Computed values

Task: estimate the PBEsol+DMFT result for intermetallic CrPt (P4/mmm).
Answer: electronic heat capacity coefficient 21.64 mJ/(mol K²)

Q: What does PBEsol+DMFT give for lithium cobalt silicide (LiCo2Si) (Fm-3m)?
A: The electronic heat capacity coefficient is 4.784 mJ/(mol K²).

Task: estimate the PBEsol+DMFT result for the (110) surface of rutile RuO2 (6.3 Å thick film).
Answer: electronic heat capacity coefficient 11.958 mJ/(mol K²)

Task: estimate the PBEsol+DMFT result for TaNbAs4 (P1).
Answer: electronic heat capacity coefficient 1.062 mJ/(mol K²)

Q: What does PBEsol+DMFT give for intermetallic ReRu3 (P63/mmc)?
A: The electronic heat capacity coefficient is 6.348 mJ/(mol K²).

Task: estimate the PBEsol+DMFT result for ScNb3 (P63/mmc).
Answer: electronic heat capacity coefficient 15.388 mJ/(mol K²)

Task: estimate the PBEsol+DMFT result for VS2 (R-3m) (-0.8% biaxial strain in the (0001) plane).
Answer: electronic heat capacity coefficient 7.644 mJ/(mol K²)

Q: What does PBEsol+DMFT give for intermetallic SrNiSn3 (I4mm)?
A: The electronic heat capacity coefficient is 4.270 mJ/(mol K²).

Q: What does PBEsol+DMFT give for barium copper oxide (Ba2CuO3) (Immm) ((001) in-plane biaxial strain of +1.5%, no out-of-plane cell relaxation)?
A: The electronic heat capacity coefficient is 1.956 mJ/(mol K²).

Task: estimate the PBEsol+DMFT result for intermetallic CoGaAl2 (Cmcm).
Answer: electronic heat capacity coefficient 4.500 mJ/(mol K²)

Task: estimate the PBEsol+DMFT result for RhNi3Cu4 (I4/mmm) (at 15 GPa).
Answer: electronic heat capacity coefficient 57.800 mJ/(mol K²)

Q: What does PBEsol+DMFT give for BaYTi2O6 (P4/mmm)?
A: The electronic heat capacity coefficient is 11.46 mJ/(mol K²).

Task: estimate the PBEsol+DMFT result for Hf2V2C3N (Pmmm) (fixed Hf2Ta2C3N cell).
Answer: electronic heat capacity coefficient 9.984 mJ/(mol K²)

Task: estimate the PBEsol+DMFT result for V4N3 (I4/mmm).
Answer: electronic heat capacity coefficient 16.779 mJ/(mol K²)

Task: estimate the PBEsol+DMFT result for intermetallic Rh5Cu (P-3m1).
Answer: electronic heat capacity coefficient 21.318 mJ/(mol K²)

Q: What does PBEsol+DMFT give for intermetallic TiCu3Al2 (P63/mmc)?
A: The electronic heat capacity coefficient is 9.048 mJ/(mol K²).

Task: estimate the PBEsol+DMFT result for TaNbW6 (Pmmm) (remark: doubtful: the k-mesh, or the interpolation on it, may be too coarse).
Answer: electronic heat capacity coefficient 6.376 mJ/(mol K²)

Task: estimate the PBEsol+DMFT result for TiV2S4Se2 (P-3m1) (on the lattice of TiSn2S4Se2).
Answer: electronic heat capacity coefficient 131.76 mJ/(mol K²)

Task: estimate the PBEsol+DMFT result for palladium gold indium antimonide (PdAu5InSb) (Amm2).
Answer: electronic heat capacity coefficient 5.568 mJ/(mol K²)

Q: What does PBEsol+DMFT give for indium vanadium selenide (InVSe2) (P-6m2)?
A: The electronic heat capacity coefficient is 5.868 mJ/(mol K²).

Q: What does PBEsol+DMFT give for B82 Ni2In?
A: The electronic heat capacity coefficient is 5.820 mJ/(mol K²).

Task: estimate the PBEsol+DMFT result for intermetallic Co8Al (I4/mmm).
Answer: electronic heat capacity coefficient 134.19 mJ/(mol K²)

Q: What does PBEsol+DMFT give for intermetallic Ni3Pb (Pm-3m)?
A: The electronic heat capacity coefficient is 9.516 mJ/(mol K²).

Q: What does PBEsol+DMFT give for intermetallic TiIrCoAl (F-43m)?
A: The electronic heat capacity coefficient is 21.444 mJ/(mol K²).

Task: estimate the PBEsol+DMFT result for vanadium copper nitride (V3CuN) (Pm-3m) (fixed Co3CuN cell).
Answer: electronic heat capacity coefficient 15.515 mJ/(mol K²)

Q: What does PBEsol+DMFT give for the (11-20) surface of intermetallic PtNi3Al6 (P3m1) (6.1 Å thick film)?
A: The electronic heat capacity coefficient is 9.79 mJ/(mol K²).

Q: What does PBEsol+DMFT give for Ti2MnAu2CoAl2 (P-4m2)?
A: The electronic heat capacity coefficient is 15.768 mJ/(mol K²).

Q: What does PBEsol+DMFT give for zinc-blende MnN (F-43m)?
A: The electronic heat capacity coefficient is 12.662 mJ/(mol K²).

Q: What does PBEsol+DMFT give for a film, in (0001) orientation, of intermetallic Ti2W3 (around 9 Å thick, {111} surface in the parent cubic setting)?
A: The electronic heat capacity coefficient is 18.115 mJ/(mol K²).

Task: estimate the PBEsol+DMFT result for intermetallic TiW2 (Fd-3m).
Answer: electronic heat capacity coefficient 3.237 mJ/(mol K²)

Q: What does PBEsol+DMFT give for intermetallic Zr2Co (I4/mmm) (fixed Ti2Co cell)?
A: The electronic heat capacity coefficient is 7.455 mJ/(mol K²).
In experiments on unstrained Zr2Co (I4/mcm), the Sommerfeld coefficient is 27.99 mJ/(mol K²) (at a low temperature, by calorimetry).

Task: estimate the PBEsol+DMFT result for intermetallic ScHf2Fe9 (R-3m).
Answer: electronic heat capacity coefficient 162.0 mJ/(mol K²)